Simulation summary

compound	symmetry	case	theory	remark	volume [Å³ per atom]	experiment
Hf2WSi2Ge	Cmmm, No. 65	-	DFT (r2SCAN)	-	16.5	-
Si39P2Se40S39	P1, No. 1	-	vdW-DF3-opt2	-	24.4	-
Hf2ZrSiO8	I-4, No. 82	-	MS0	-	10.5	-
YMo2N5	Pbcn	-	DFT (r2SCAN)	-	16.9	-
NbV3C2	Imma	-	DFT (r2SCAN)	-	11.9	-
Li3As	Pm-3n, No. 223	-	PET-OMAD-S+D3(BJ) (machine-learned potential)	-	13.1	Li3As (P63/mmc): volume 16.27 Å³/atom (diffraction)
Na2SnF6	P-31m, No. 162	-	rMS-RPBEl	-	15.0	-
stannite Cu2CdGeTe4	-	+0.8% uniaxial strain along [001]	hybrid DFT (HSE06)	-	29.0	-
L21 TiRu2Si	-	-	r²SCAN+SOC	-	13.2	-
Dy3YO6	Ia-3, No. 206	-	hybrid DFT (HSE06)	-	14.8	-
LiLa2FeO6	R-3	+0.75% uniaxial strain along [0001]	LDA+U	not the ground state	10.7	-
NbMnGe	Pnma, No. 62	-	DFT (r2SCAN)	-	15.1	NbMnGe (P-62m): volume 14.94 Å³/atom (diffraction)